| Crystal | Space group | Case | experiment | Method | Remark | Result |
|---|---|---|---|---|---|---|
| Pb2MgSeTe2 | I4/mmm | on the lattice of Pb2CdSeTe2 | - | HISS | - | calculated direct band gap 1.696 eV |
| B3 Cd1 K1 O6 | C2/c, monoclinic | - | - | DFT (r2SCAN) | - | electron effective mass m_e* at 6° from c 0.49 m0; electron effective mass m* along a direction tilted 6° from the reciprocal axis a* 0.67 m0; m_e*[010] 0.70 m0 |
| Au1 In1 Sn1 | P63mc, hexagonal | lithium at the gold position (Li_Au), on 1 of 8 sublattice sites | - | r2SCAN+SOC | - | density of states within about 0.4 eV of the Fermi energy 0.377 states/eV per atom |
| Ag2Cu(NO3)4 | P-1 | - | - | DFT (r2SCAN) | - | elastic shear modulus 6.4 GPa; E 17.4 GPa; Poisson's ratio ν 0.37; mass density 3.67 g/cm3; bulk modulus 17.1 GPa; universal anisotropy factor A_U 5.8 |
| Fe2 Ga1 Zr2 | P4/mbm, tetragonal | - | - | DFT (r2SCAN) | - | V_zz(Zr) 5.57 ×10²¹ V/m²; EFG asymmetry parameter η at the Zr site 0.67; absolute value of eQV_zz/h at the zirconium nucleus 23.7 MHz; position of the highest-frequency peak in the zirconium NQR spectrum 6.63 MHz; V_zz(Fe) 3.19 ×10²¹ V/m²; EFG asymmetry parameter η at the Fe site 0.19 |
| Pt2 S1 Se5 V1 | P3m1, trigonal | - | - | RPA@PBEsol | doubtful: it includes the strain energy of another functional's geometry | formation energy from the elements -0.50 eV/atom |
| rock-salt VH(311) surface | Fm-3m, cubic | - | - | DFT (r2SCAN) | - | surface energy γ 2.02 J/m^2 |
| Fe8 Hf3 V1 | R3m, rhombohedral | - | - | DFT (r2SCAN) | doubtful | mass density 10.16 g/cm3; average distance from each atom to its closest neighbor 2.585 angstrom; lattice constant a 4.926 angstrom; unit cell dimension c 24.10 angstrom; average V-site bond length (16 nearest neighbors) 2.906 angstrom |
| Ba1 Cs1 Se4 V1 | P21/m, monoclinic | - | - | r2SCAN+rVV10 | - | shortest V–Se bond length 2.25 angstrom; shortest Ba–Se bond length 3.27 angstrom; shortest Cs–Se bond length 3.63 angstrom |
| Na4P4O8N4H4·2H2O | C2/c, monoclinic | - | - | r2SCAN shifted to the HSE06 gap | - | refractive index at 589 nm at 27° to the c axis 1.56; refractive index n at 17° from [100] (λ = 589 nm) 1.57; n_b(589 nm) 1.58 |
| C6H8CdN10S2 | P21/c, monoclinic | - | - | r2SCAN+rVV10 | - | n(Cd 4d) per atom summed over filled states 10; occupied Cd 4d band centre relative to the VBM -6.76 eV; n(C 2p) per atom summed over filled states 2.4; occupied C 2p band centre relative to the VBM -5.10 eV; n(N 2p) per atom summed over filled states 3.6; occupied N 2p band centre relative to the VBM -4.44 eV |
| Ga1 In1 O4 Zn1 | P2/m, monoclinic | lithium–vacancy defect pair (Li_Zn–v_In), ordered alloy structure | - | PBE0 | Li_Zn–v_In can rearrange into a lower defect | binding energy for Li_Zn^- + v_In^2- → (Li_Zn–v_In)^3- (positive means attraction) -0.17 eV |
| hcp In | P63/mmc | - | - | DFT (r2SCAN) | - | average QTAIM charge of In 0.00 e |
| Co1 H2 Ni1 | Pmma, orthorhombic | - | - | DFT (r2SCAN) | - | magnetic moment 0.00 μB per atom |
| D019 WCo3 | P63/mmc | - | volume 11.69 Å³/atom (diffraction) | DFT (PBEsol) | - | average volume per atom 11.1 Å³ per atom |
| As1 In1 Pd4 | Pmc21, orthorhombic | - | - | DFT (r2SCAN) | - | magnetic moment 0.00 μB per atom |
| Ir1 Si3 U1(001) surface | I4mm, tetragonal | top layer U, then Si and, on the other side, top layer Ir, then 2 Si | - | DFT (r2SCAN) | - | mean surface energy γ 1.88 J/m^2; tensile surface stress averaged over both faces and all in-plane directions 0.7 N/m |
| amorphous Zn46In31Zr23 oxide | - | - | - | r2SCAN+rVV10 | a learned potential made the glass; this method failed its lab check; its conductivities tend to be low | AF thermal conductivity at 600 K 0.983 W/(m K) |
| Ga3 In2 P5 | Imm2, orthorhombic | +1.6% equibiaxial strain in (100) | Ga0.6In0.4P (alloy, F-43m): optical gap 1.85 eV (continuous film 3-3.5 nm thick on GaP(111), ion-implanted and annealed, light absorption edge extrapolation) | mBEEF | - | calculated direct band gap 1.321 eV |
| B1 K1 S2 | R-3c, rhombohedral | - | - | DFT (r2SCAN) | without LO-TO splitting | top zone-centre optical mode 952 cm-1 |
| Ac2Hg3O6 | C2/m | - | - | DFT (r2SCAN) | - | hull distance 0.0 meV per atom; cohesive energy 4.24 eV/atom; mass density 9.08 g/cm3; energy of formation including the spin-orbit interaction -1.938 eV/atom |
| Te6 V2 Zr1 | - | bismuth at the tellurium position (Bi_Te) (next to 2 V and 1 Zr) in a sheet, on 1 of 18 sublattice sites | - | r2SCAN+D3(BJ)-ATM | doubtful | work function 5.09 eV |
| BiInS3 | Cmc21 | - | BiInS3 (Pnma): band gap 1.3 eV (film, 500 nm, optical absorption) | HSE06+D3(BJ) | - | calculated bandgap 2.29 eV |
| F7 K1 Na2 Zn2 | I4/mmm, tetragonal | - | - | DFT (r2SCAN) | - | avg. Bader vol. (K) 17.4 Å³; avg. Bader vol. (Na) 9.3 Å³; avg. Bader vol. (Zn) 8.1 Å³; avg. Bader vol. (F) 15.1 Å³ |
| Ir5 Ni1 | Cm, monoclinic | - | - | DFT (r2SCAN) | - | magnitude of the Ni spin magnetic moment with spin-orbit coupling 0.66 μ_B |
| CsMnBr3 | P63/mmc | -1% biaxial strain in the (0001) plane | unstrained CsMnBr3 (CsNiCl3 type, P63/mmc): ordered moment 3.5 μB (for Mn, 4.5 K) | DFT (PBEsol) | not the ground state | maximum local spin moment 4.369 μ_B; MAE per atom (> 0 for easy axis) -0.028 meV per atom; magnetocrystalline anisotropy constant K (K > 0 for an easy axis) -0.143 MJ/m³; orbital magnetic moment of the most magnetic element 0.012 μ_B; energy difference ΔE with respect to the unstrained lattice 0.821 meV per atom; mean in-plane normal stress in the tension-positive convention -0.383 GPa |
| Li1 Lu1 O1 S1 | P4/nmm, tetragonal | - | - | DFT (r2SCAN) | - | average electron effective mass 0.39 m0 |
| As4 Ca3 Ni2 | C2/m, monoclinic | - | - | DFT (r2SCAN) | - | DOS(E_F) 0.40 per eV per atom |
| Ag2 S1 Sn1 Te2 | Cmc21, orthorhombic | - | - | hybrid DFT (HSE06) | - | calculated bandgap 0.56 eV |
| Cu1 Ga1 Se1 Te1 | Cc, monoclinic | - | - | r2SCAN with spin–orbit coupling | The undoped crystal's own electrons and holes change the coefficient by 10 μV/K or more up to 10¹⁹ per cm³ at 900 K, and the second set's often at heavier doping and lower temperature too. Those values hang on the gap, and on giving electrons and holes the same relaxation time. r2SCAN usually makes a gap too narrow. HSE06 gives these bands a gap of 1.26 eV | intrinsic σ/τ at 300 K 6.4e-06 ×10¹⁸ per Ω m s; intrinsic σ/τ at 600 K 0.0075 ×10¹⁸ per Ω m s; intrinsic σ/τ at 900 K 0.10 ×10¹⁸ per Ω m s |
| BaZnSnSb2 | Cmc21 | - | - | r2SCAN+rVV10 | - | elastic stiffness C11 75.4 GPa; elastic stiffness C12 41.3 GPa; elastic stiffness C13 28.0 GPa; elastic stiffness C22 65.6 GPa; elastic stiffness C23 12.5 GPa; elastic stiffness C33 49.4 GPa |
| Hf2VAuN | P4/mmm | - | - | DFT (r2SCAN) | - | magnetic moment 0.00 μB per atom |